With HISS, we obtain for Rb2CaMgF6 (Fm-3m) (at 3 GPa) a theoretical lowest direct band-gap energy E_dir of 10.68 eV.
Calculations on LaFCl2 (R3m) (under uniaxial strain of +1% in the [1-100] direction) with rev-vdW-DF2 (remark: doubtful: two programs disagree under rev-vdW-DF2) yield a theoretical lowest direct band-gap energy E_dir of 4.480 eV.
Calculations on C8H6N2O2Se4 (P-1) with r²SCANh yield a theoretical lowest direct band-gap energy E_dir of 1.335 eV.
With PBEsol0, we obtain for 4H-Ge (P63/mmc) a theoretical lowest direct band-gap energy E_dir of 1.079 eV.
With HSE06+D3(BJ), we obtain for Zn4S2SeTe (P3m1) a theoretical lowest direct band-gap energy E_dir of 1.277 eV.
With LC-ωPBE, we obtain for In2Al3As4Sb (Cm) a theoretical lowest direct band-gap energy E_dir of 6.158 eV.
With HSE06, we obtain for KCuCl2 (I-42d) a theoretical lowest direct band-gap energy E_dir of 3.054 eV.
Calculations on Cd3Mg3Se5Te (P3m1) with CAM-B3LYP yield a theoretical lowest direct band-gap energy E_dir of 4.386 eV.
With r2SCAN, we obtain for GaAl5As6 (P-4m2) a theoretical lowest direct band-gap energy E_dir of 1.780 eV.
Experiment gives BiNbO4 (P-1) an optical gap of 3.36 eV (at an unstated temperature, by diffuse reflectance, on a polycrystal). Calculations on BiNbO4 (Cmc21) with HSE06 yield a theoretical lowest direct band-gap energy E_dir of 3.983 eV and a directionally averaged hole effective mass (harmonic mean) of 1.635 m_0.
With DD-r²SCANH, we obtain for C5H5N3O (P-1) a theoretical lowest direct band-gap energy E_dir of 5.895 eV.
With HSE06+D3(BJ), we obtain for TiPt2SSe5 (Cm) a theoretical lowest direct band-gap energy E_dir of 1.137 eV.
Calculations on GeBi2Se4 (R3m) with LDA (remark: doubtful: the gap is so narrow that the bands may be crossed or inverted) yield a theoretical lowest direct band-gap energy E_dir of 0.378 eV.
With rVV10, we obtain for CSe2 (Cmce) (at 0.5 GPa) a theoretical lowest direct band-gap energy E_dir of 1.632 eV.
Calculations on CO2 (P42/mnm) (at 4 GPa) with TPSSh yield a theoretical lowest direct band-gap energy E_dir of 8.765 eV.
Calculations on Cs2LiSbCl6 (Fm-3m) with r2SCAN yield a theoretical lowest direct band-gap energy E_dir of 3.617 eV.
Calculations on Sc2Si4O11 (P-1) (at 3 GPa) with DD-RSH-CAM yield a theoretical lowest direct band-gap energy E_dir of 8.567 eV.
With evGW0@PBEsol, we obtain for Te2Se (P63mc) (+3% uniaxial strain along [1-100], other dimensions held) a theoretical lowest direct band-gap energy E_dir of 0.774 eV.
With TPSS, we obtain for Rb3RhH6 (Fm-3m) a theoretical lowest direct band-gap energy E_dir of 3.208 eV.
Calculations on Cs4Pb4I3Cl9 (Pm) (ε_biax = +3% in the (100) plane, all other strains zero) with M05-2X yield a theoretical lowest direct band-gap energy E_dir of 5.998 eV.
In experiments on ZnS (P63mc), the band gap is 3.91 eV (2H, 2 K, gap at Gamma). With PBEsol, we obtain for hexagonal ZnS a theoretical lowest direct band-gap energy E_dir of 2.148 eV.
Calculations on KLi2P (R-3m) with r2SCAN yield a theoretical lowest direct band-gap energy E_dir of 1.061 eV.
Calculations on InGaAl2Sb4 (I-4) with HISS yield a theoretical lowest direct band-gap energy E_dir of 1.675 eV and a directionally averaged hole effective mass (harmonic mean) of 0.163 m_0.
With r²SCAN0, we obtain for Ba2LuPO6 (Fm-3m) a theoretical lowest direct band-gap energy E_dir of 7.506 eV.